- monoclinic PtO₂ (platinum(IV) oxide) in C2/m: r2SCAN formation energy per atom -0.61 eV atom⁻¹; vs lab value: PtO2 (phase not stated): formation enthalpy = -134 kJ/mol (298 K)
- α-SnCN2H5I3 in Amm2, -1.5% uniaxial strain along [010]: LDA (remark: doubtful: the gap is so narrow that the bands may be inverted) orientationally averaged effective hole mass (harmonic average) 0.047 m_e
- cubic dizirconium carbide: r2SCAN net magnetic moment μ 0.00 Bohr magnetons per atom
- BN in F-43m: PBEsol V/N 5.9 Å³ per atom; vs lab value: volume = 5.91 Å³/atom (diffraction)
- orthorhombic ordered NbAs₀.₂₅P₀.₇₅ in Pmm2, tellurium substituting for arsenic, 1 of 4 replaced: AM05 (remark: doubtful: it includes the strain energy of another functional's geometry) substitution energy E_sub 1.29 eV
- CrVO4-type aluminum orthophosphate: AFQMC on cohesion (against r2SCAN) auxiliary-field quantum Monte Carlo correction to the cohesive energy 0.00 eV atom⁻¹
- orthorhombic Pb₃Ti₂O₇ in Cmc2₁: r2SCAN+rVV10 V/N 13.6 Å³ per atom
- shandite-type Ni₃Sn₂S₂ in R3̄m, at a pressure of 2.5 GPa: PBEsol V/N 15.4 Å³ per atom; vs lab value: Ni3Sn2S2 (R-3m) at ambient pressure: volume = 16.19 Å³/atom (diffraction)
- cubic Ag₃Pt in Pm3̄m: LAK density of states within about 0.4 eV of the Fermi energy 0.260 states/eV per atom, enthalpy of mixing ΔH_mix with respect to pure Fm3̄m platinum and Fm3̄m silver -41.55 meV per atom
- cubic CoCuAl₂ in Fm3̄m: LDA lowest optical phonon frequency at Γ (imaginary shown as negative) 162.6 cm-1
- Ra2Pt in R-3m, wavelength: 633, thickness: 10: r2SCAN lowest plasma energy E_p over electric-field directions 2.64 eV, optical reflectivity at a wavelength of 633 nm 42 %, plasmonic FOM (−Re ε/Im ε) at 633 nm 0.21, CIE 1976 lightness (L*) 65, redness (a*) 7, b* 7
- triclinic (C₆H₂O₂Cl₂)(Br₂) in P1̄: r2SCAN+D4 decomposition energy (negative if stable) 301 meV per atom